| Compound | Space group | Case | Theory | Remark | Result | experimental value |
|---|---|---|---|---|---|---|
| FrLi2P | Pmmn | - | r²SCAN+rVV10 | - | shear modulus μ 13.2 GPa; Young's modulus E 33.1 GPa; ν 0.26; D_calc 4.38 g/cm^3; bulk modulus 22.4 GPa; AU 2.3 | - |
| CsBaCO3F | P-6m2 | - | HSEsol | - | theoretical band-gap energy 5.81 eV | - |
| C10H10Na2O8S2 | P21/c | - | r²SCAN+rVV10 | - | mh* (∥ b) 1.6 m₀ | - |
| trigonal SnZn2Tl3F9 | P-3m1 | - | r²SCAN | - | Zn–F nearest-neighbor distance 2.01 Å; Sn–F nearest-neighbor distance 2.36 Å; Tl–F nearest-neighbor distance 2.90 Å | - |
| ScCuO2 | C2/m | - | LDA+U | - | theoretical band-gap energy 2.65 eV | ScCuO2 (phase not stated): optical gap = 3.3 eV |
| trigonal Ag2ThP2 | P-3m1 | T = 600 K | r²SCAN | - | wavenumber below which modes carry 50% of the heat in a polycrystal with 100 nm grains 49 cm⁻¹; wavenumber below which modes carry 90% of the heat in a polycrystal with 100 nm grains 116 cm⁻¹ | - |
| monoclinic Cu4Na2S3 | C2/m | interstitial copper | r²SCAN with HSE06 band edges | further charges may be stable | transition level ε(-1/+1) measured from the VBM 0.69 eV; transition level ε(-1/+1) measured down from the CBM 0.09 eV | - |
| monoclinic PuCe2K3Se6 | C2/m | - | r²SCAN+rVV10 shifted to the HSE06 gap | - | refractive index along c* at a wavelength of 589 nm 2.04; refractive index nb at 589 nm 2.20; refractive index along the a axis at 589 nm 2.21 | - |
| monoclinic PdPb2Cl6 | P2_1/c | holes in the valence band | r²SCAN with spin–orbit coupling | The undoped crystal's own electrons and holes change the coefficient by 10 μV/K or more up to 10¹⁸ per cm³ at 900 K, and the second set's often at heavier doping and lower temperature too. Those values hang on the gap, and on giving electrons and holes the same relaxation time. r2SCAN usually makes a gap too narrow. HSE06 gives these bands a gap of 2.83 eV | S at carrier concentration 1e+18 cm⁻³ and T = 300 K 704 μV K⁻¹; S at carrier concentration 1e+19 cm⁻³ and T = 300 K 505 μV K⁻¹; S at carrier concentration 1e+20 cm⁻³ and T = 300 K 306 μV K⁻¹; S at carrier concentration 1e+21 cm⁻³ and T = 300 K 107 μV K⁻¹ | - |
| orthorhombic FeYCsS3 | Cmcm | - | HSE06 | - | theoretical minimum direct band gap 2.04 eV | - |
| 27H-carborundum | P3m1 | - | HSE06 | - | average volume per atom 10.3 Å³/atom | SiC (R3m): volume = 10.33 Å³/atom (diffraction) |
| triclinic V8O10CF8 | P-1 | - | r²SCAN+U | - | D_calc 3.73 g/cm^3; energy relative to the most stable decomposition products 34 meV/atom | - |